Computed values

Formula, Space group, System, Method, Remark, Result, observed
ZrGeTe4, Cmc21, n-type carriers, HSE06+SOC, -, S at carrier concentration 1e+18 cm⁻³ and T = 300 K -445 μV K⁻¹; S at carrier concentration 1e+19 cm⁻³ and T = 300 K -254 μV K⁻¹; S at carrier concentration 1e+20 cm⁻³ and T = 300 K -111 μV K⁻¹; S at carrier concentration 1e+21 cm⁻³ and T = 300 K -27 μV K⁻¹, -
delafossite AlCuO2, R-3m, +3% biaxial strain in the (10-10) plane, r2SCAN+rVV10, -, cell volume per atom 10 Å³/atom, unstrained AlCuO2 (R-3m): volume 10.04 Å³/atom (diffraction)
zinc-blende ZnSe, F-43m, In on Zn's site next to Li on Zn's site, DFT-HSE06, -, pair binding energy for Fermi level at the valence band maximum (> 0 is attractive) 0.41 eV; pair binding energy for Fermi level in the middle of the gap (> 0 is attractive) 0.41 eV; pair binding energy for Fermi level at the conduction band minimum (> 0 is attractive) 0.41 eV; pair binding energy for neutral pair from neutral constituents (> 0 is attractive) 2.82 eV, -
Fe2MnTlBr8, Cm, -, r2SCAN+U+rVV10, -, hull distance 71 meV/atom; D_calc 4.50 g/cm³; formation energy per atom including spin-orbit coupling -0.826 eV atom⁻¹, -
NpAgNaS3, P21/m, -, DFT-r2SCAN, -, largest spin magnetic moment in an atom-centered sphere 2.91 Bohr magnetons, -
ScW4C5, P63/mmc, -, DFT-r2SCAN, -, bulk modulus B 343 GPa, -
KNaRbIrH6, F-43m, -, DFT-PBEsol, -, lowest zone-center optical phonon frequency (negative if imaginary) -283.2 1/cm; mean electronic dielectric constant ε∞ 3.588; directionally averaged long-wavelength refractive index 1.894; birefringence Δn (ne − no) 0.000, -
CuKRbF6, P312, -, DFT-r2SCAN, -, mean atoms-in-molecules (AIM) charge on Rb 0.94 e; mean atoms-in-molecules (AIM) charge on K 0.90 e; mean atoms-in-molecules (AIM) charge on Cu 1.84 e; mean atoms-in-molecules (AIM) charge on F -0.61 e, -
Li2MnVP2O8F2, P-1, -, r2SCAN+U, -, mean atoms-in-molecules (AIM) charge on Li 0.91 e; mean atoms-in-molecules (AIM) charge on Mn 1.98 e; mean atoms-in-molecules (AIM) charge on V 2.08 e; mean atoms-in-molecules (AIM) charge on P 3.89 e; mean atoms-in-molecules (AIM) charge on O -1.51 e; mean atoms-in-molecules (AIM) charge on F -0.79 e, -
VN (100)/IrP3 (100), -, -, r2SCAN+rVV10 with HSE06 band edges, this method failed a lab check: a barrier's change between two metals on one substrate, barrier height ΦBn 1.16 eV; barrier height ΦBp -0.461 eV, -
Ga2CaTe4, I422, temperature: 300, r2SCAN+rVV10, -, c-axis lattice thermal conductivity at 300 K from the Boltzmann transport equation with r2SCAN 2.45 W/m-K, -
Bi2O2S (110) deposited on Bi2GeTe4 (0001), -, -, r2SCAN+rVV10 with HSE06 band edges, -, valence band lineup (film measured from the substrate) -0.0536 eV; conduction band lineup (film measured from the substrate) 0.940 eV, -
CoRhGe2, Pmc21, -, DFT-r2SCAN, -, cobalt electric field gradient (Vzz) -5.21 ×10²¹ V/m²; EFG asymmetry (Co) 0.53; magnitude of e²qQ/h at the Co site 52.9 MHz; highest zero-field quadrupole resonance frequency of the Co nuclei 11.0 MHz; rhodium electric field gradient (Vzz) 5.55 ×10²¹ V/m²; EFG asymmetry (Rh) 0.27, -
CdOHCl, P63mc, p-type transport, HSE06+SOC, -, maximum power factor divided by relaxation time at 300 K 45 ×10¹⁰ W/(m K² s); maximum power factor divided by relaxation time at 600 K 67 ×10¹⁰ W/(m K² s); maximum power factor divided by relaxation time at 900 K 73 ×10¹⁰ W/(m K² s), -
MgLa2, I4/mmm, -, DFT-r2SCAN, -, interband imaginary permittivity ε″ at 0.5 eV 63; interband imaginary permittivity ε″ at 0.75 eV 49; interband imaginary permittivity ε″ at 1 eV 39; interband imaginary permittivity ε″ at 1.25 eV 28; interband imaginary permittivity ε″ at 1.5 eV 27; interband imaginary permittivity ε″ at 2 eV 22, -
TiN (100)/TiO2 (100) [P42/mnm] junction, -, -, r2SCAN+rVV10, -, shortest interatomic distance across the interface 2.01 Å; interface dipole Δ -2.62 eV, -